DFT results

formula & symmetry & system & theory & remark & result & lab value \\
\hline
BaS3 & Aea2 & - & DFT-HSE06 & - & calculated band gap 2.19 eV & BaS3 (P-421m): band gap 2.51 eV (nanostructure, diffuse reflectance) \\
Cs2Te & Pnma & hole transport & HSE06 + spin-orbit coupling & - & (S²σ/τ)_max at T = 300 K 5.4 ×10¹⁰ W/(m K² s); (S²σ/τ)_max at T = 600 K 7.9 ×10¹⁰ W/(m K² s); (S²σ/τ)_max at T = 900 K 8.8 ×10¹⁰ W/(m K² s) & - \\
I6PbPt & C2/m & - & r2SCAN+rVV10 & - & distance to the convex hull 69 meV/atom; cohesion energy 2.55 eV/atom; mass density 5.68 g/cm³; DFT+SOC formation energy -0.268 eV/atom & - \\
GdAt2Cl & C2/m & - & DFT-HSE06 & - & calculated energy band gap of an isolated layer 3.66 eV & - \\
BaPt & R-3m & - & LAK & - & ΔE_f -0.84 eV/atom & - \\
Cu2Mo2Te5 & P312 & - & r2SCAN+rVV10 & - & magnetic moment 0.00 μB/atom & - \\
Cu3Sn4 & C2/m & - & r2SCAN+rVV10 & - & calculated band gap 0.00 eV & - \\
Cl2I2K2Sr & I4/mmm & - & r2SCAN+rVV10 & - & distance to the convex hull 95 meV/atom; cohesion energy 3.46 eV/atom; mass density 2.94 g/cm³; DFT+SOC formation energy -2.121 eV/atom & - \\
Bi8Se3 & R-3m & - & r2SCAN+rVV10 & - & ΔE_f -0.19 eV/atom & - \\
ordered Sc0.5Al0.5N & R3m & - & GW (G₀W₀@HSE06) & - & calculated widest DOS gap near the Fermi level E_F 4.068 eV; calculated energy gap between occupied and unoccupied states 4.068 eV & - \\
SeSiY2 & R-3m & (11-20) slab, d_slab = 10.1 Å & DFT-HSE06 & doubtful: it includes the strain energy of another functional's geometry & surface energy 1.36 J/m² & - \\
MoO6Sn2 & P42/mnm & - & r2SCAN+U & - & n(O 2p) per atom summed over filled states 5.0; band center ε_2p − E_VBM of occupied O states -3.88 eV & - \\
a-Ni56Co29Si15 & - & - & DFT-r2SCAN & a learned potential made the glass; some cells are partly ordered & ρ 8.25 g/cm³ & - \\
Br6Cs2MnTl & Fm-3m & - & r2SCAN+U+rVV10 & - & calculated energy gap including spin-orbit interaction 0.00 eV & - \\
BiReO4(OH)2 & P1 & - & DFT-HSE06 & - & calculated band gap 3.45 eV & - \\
CaGeSe2 & Pmn21 & at 300 K & r2SCAN+rVV10 & - & median heat-carrier speed in the most thermally conductive direction 1.7 km/s; median heat-carrier lifetime in the most thermally conductive direction 1.7 ps & - \\
CaCdCl6Pb & P-31c & - & r2SCAN+rVV10 & - & distance to the convex hull 34 meV/atom; cohesion energy 3.48 eV/atom; mass density 3.80 g/cm³; DFT+SOC formation energy -1.829 eV/atom & - \\
AsCu2La2O2Te & P4mm & - & DFT-r2SCAN & metallic, and in good metals electrons carry most of the heat & Pugh's ratio B/G 1.95; P-wave velocity V_P 4.31 km/s; S-wave velocity V_S 2.38 km/s; mean sound velocity v_m 2.65 km/s; Debye temperature (Θ_D) 293 K; amorphous limit of the lattice thermal conductivity 0.70 W/(m K) & - \\
AgCa2Cu2 & C2/c & - & DFT-r2SCAN & - & ε′(633 nm) -10; optical dielectric constant (imaginary part, 633 nm) 9.3 & - \\
Ca3Mg2Sr2 & Cmmm & - & DFT-r2SCAN & - & mean atomic volume 40.4 Å3/atom & - \\
MgAl2O4 (100) (Fd-3m)/CaZrO3 (010) (Pnma), lattice match 3 & - & - & r2SCAN+rVV10 & - & shortest film–substrate distance 1.84 Å & - \\
Na2CdSiS4 & I-4 & - & DFT-r2SCAN & - & mean Bader charge on sodium atoms 0.87 e; mean Bader charge on cadmium atoms 0.93 e; mean Bader charge on silicon atoms 2.71 e; mean Bader charge on sulfur atoms -1.34 e & - \\
AuPt6V & P4/mmm & - & DFT-r2SCAN & - & n(V 3d) per atom summed over filled states 3.7; occupied V 3d band center relative to the Fermi level -2.46 eV; n(Pt 5d) per atom summed over filled states 8.9; occupied Pt 5d band center relative to the Fermi level -3.52 eV; n(Au 5d) per atom summed over filled states 9.7; occupied Au 5d band center relative to the Fermi level -4.36 eV & - \\
Sc4VRu5 & P4/mmm & - & DFT-r2SCAN & - & volume-specific absorption cross-section σ_abs/V of a small sphere in H₂O (400–700 nm) 12 μm²/μm³; volume-specific absorption cross-section σ_abs/V of a small sphere in H₂O (700–1350 nm) 5.9 μm²/μm³ & - \\